Simulation summary

Compound  Space group  System  Method  Remark  Result  observed
wurtzite BeO  -  complex of F replacing O and F replacing O (F_O–F_O)  PBE0  F_O–F_O(-3) may not be converged  ε(2-/3-) − Ev 8.93 eV  -
Sr4SbP2  #122  -  r²SCAN+rVV10  -  real part of the dielectric function at 633 nm 5.8; imaginary relative permittivity (2nk) at 633 nm 0.23  -
Fe5Si3  #65  -  DFT (r2SCAN)  -  formation energy -0.21 eV/atom  Fe5Si3 (P63/mcm): formation enthalpy = -0.317 eV/atom (298 K)
SrAgCu2F8  #82  -  r²SCAN+U  -  μ_Ag 0.59 μ_B  -
Nb (110) deposited on PbO (001)  -  -  r²SCAN+rVV10  this method failed its lab check  ideal work of separation (W_sep) 0.80 J m-2; Wad (capped at 2γ_metal) 0.80 J m-2; contact angle θ 133 degrees  -
YScIn2O6  #146  holes  HSE06 + spin-orbit coupling  -  thermoelectric power at 300 K and a carrier density of 1e+18 cm⁻³ 809 uV/K; thermoelectric power at 300 K and a carrier density of 1e+19 cm⁻³ 611 uV/K; thermoelectric power at 300 K and a carrier density of 1e+20 cm⁻³ 413 uV/K; thermoelectric power at 300 K and a carrier density of 1e+21 cm⁻³ 218 uV/K  -
RbCuAsCl6  C2  -  r²SCAN+U+rVV10  -  magnitude of the Cu quadrupole coupling constant 91.3 MHz; position of the highest-frequency peak in the copper NQR spectrum 46.3 MHz; EFG Vzz (As) -3.98 ×10²¹ V/m²; asymmetry parameter η of the As EFG tensor 0.34; magnitude of the As quadrupole coupling constant 29.9 MHz; position of the highest-frequency peak in the arsenic NQR spectrum 15.3 MHz  -
BaAuGeTe3  #11  -  r²SCAN+rVV10  -  Au–Te nearest-neighbor distance 2.75 Å; Ge–Te nearest-neighbor distance 2.78 Å; Ba–Te nearest-neighbor distance 3.49 Å  -
YIn3S6  #11  Mg replacing In (Mg_In), 2e site, x = 0.6, y = 0.25, z = 0.17, in the growth limit that most favours the defect  r²SCAN with HSE06 band edges  -  formation energy (charge +1, Fermi level at VBM) 0.75 eV; formation energy (charge 0, Fermi level at VBM) 0.89 eV; formation energy (charge -1, Fermi level at VBM) 1.19 eV  -
La3Mg2Sb3O14  #166  holes  HSE06 + spin-orbit coupling  -  thermoelectric power at 300 K and a carrier density of 1e+18 cm⁻³ 639 uV/K; thermoelectric power at 300 K and a carrier density of 1e+19 cm⁻³ 442 uV/K; thermoelectric power at 300 K and a carrier density of 1e+20 cm⁻³ 259 uV/K; thermoelectric power at 300 K and a carrier density of 1e+21 cm⁻³ 137 uV/K  -
ScPd2Al  #123  -  DFT (r2SCAN)  -  computed Eg 0.00 eV  -
YPdAl4  Cmcm  -  DFT (r2SCAN)  -  elastic tensor component C44 50.3 GPa; elastic tensor component C55 73.3 GPa; elastic tensor component C66 58.7 GPa  -
Hg2In5Te2  #64  -  r²SCAN+rVV10  -  formation energy -0.12 eV/atom  -
GaAl2N3  #71  at p = 6 GPa  DFT (r2SCAN)  -  unit cell dimension a 2.879 Å; cell parameter along the b axis 4.072 Å; unit-cell edge length c 8.643 Å; theoretical density 5.430 g/cc; mean nearest-neighbour (NN) spacing 2.011 Å; smallest first-neighbour distance of aluminum 1.998 Å  -
Ta3W2Mo3  #71  -  DFT (r2SCAN)  -  plasma energy 6.57 eV; √⟨v_F²⟩ 7.87 ×10⁵ m/s; λ × ρ0 9.48 ×10⁻¹⁶ Ω m²; minimum plasma frequency 5.28 eV; maximum Drude plasma frequency 7.14 eV; resistivity scaling figure of merit ρλ for the best axis 8.15 ×10⁻¹⁶ Ω m²  -
ordered In0.625Ga0.375Te  #6  +1% biaxial strain parallel to (001)  DFT (LDA)  -  mean biaxial stress (tension positive) 0.955 GPa  -
Cr9CoB6  #87  -  DFT (r2SCAN)  -  Cr 3d projected DOS at the Fermi level (states/eV per Cr atom) 0.83; Co 3d projected DOS at the Fermi level (states/eV per Co atom) 0.46; B 2p projected DOS at the Fermi level (states/eV per B atom) 0.084  -
NaLaNiWO6  #11  neutral missing O atom (v_O) (site 2 of 4), simulation box of 40 atoms  DFT (r2SCAN)  -  computed largest gap near EF 1.181 eV; computed highest occupied to lowest unoccupied eigenvalue gap 0.000 eV  -
La2YRhO6  #14  H interstitial (H_i)  hybrid DFT (HSE06)  -  ε(1+/0) − Ev 2.21 eV; Ec − ε(1+/0) 1.42 eV; ε(0/1-) − Ev 2.39 eV; Ec − ε(0/1-) 1.24 eV  -
ZnGePAs  #160  at p = 1 GPa  DFT-PBEsol  -  electronic density of states near the Fermi level (within about 0.2 eV) 0.080 states/eV per atom  -
MgZr2Ag  P4mm  -  DFT (r2SCAN)  -  theoretical density 6.15 g/cc; decomposition energy ΔEd (compound minus competing phases) 8 meV/atom; E_coh 4.09 eV/atom; density of states at the Fermi level 0.54 per eV per atom  -
MgScCu2  Fm-3m  +2% biaxial strain in the (111) plane  DFT (r2SCAN)  -  electronic density of states near the Fermi level (within about 0.2 eV) 0.642 states/eV per atom; Fermi velocity averaged over the Fermi surface 5.270 10⁵ m/s; energy relative to the unstrained structure 7.160 meV/atom; mean biaxial stress (tension positive) 3.407 GPa  -
Ca3Al2Si2  #71  -  DFT (r2SCAN)  -  plasma frequency 2.6 eV; rms Fermi velocity 0.52 ×10⁶ m/s; Allen–Dynes logarithmically averaged phonon energy 20 meV; coupling-weighted RMS phonon energy 24 meV; λ⟨ω²⟩ 140 meV²; phonon energy at which the cumulative electron-phonon coupling λ(ω) reaches half its total 21 meV  -
Fe4Ga  I4/m  -  DFT (r2SCAN)  -  mean imaginary part of the interband dielectric function from 800 to 2500 nm 25  -
Sr5Bi3F  I4/mcm  electrons  HSE06 + spin-orbit coupling  -  maximum S²σ/τ at 300 K 7.9 ×10¹⁰ W/(m K² s); maximum S²σ/τ at 600 K 18 ×10¹⁰ W/(m K² s); maximum S²σ/τ at 900 K 25 ×10¹⁰ W/(m K² s)  -
Ti4CoGa3  #123  -  HSE12  -  volume 14.8 Å³/atom  -
C9H13N3O3  P-1  -  r²SCAN+rVV10  -  formation energy -0.23 eV/atom  -
ordered Sc0.2Al0.8N  #119  -  DFT (r2SCAN)  -  computed minimum direct band gap 3.095 eV  Sc0.2Al0.8N (wurtzite, P63mc): band gap = 5.4 eV (film, optical absorption)
LaGa3  #194  neutral missing Ga atom (v_Ga), simulation box of 24 atoms  hybrid DFT (HSE06)  -  electronic density of states near the Fermi level (within about 0.4 eV) 0.322 states/eV per atom  -
CsPuTaO6  #74  -  DFT (r2SCAN)  -  net spin moment 0.00 μB/atom  -
CsRb2Au3As2  R-3m  -  DFT-PBEsol  -  lowest optical-branch frequency at the BZ center (negative for an imaginary mode) 42.83 1/cm  -
ScAl2  #65  (131) surface plane  DFT (r2SCAN)  -  surface energy γ 1.37 J m-2  -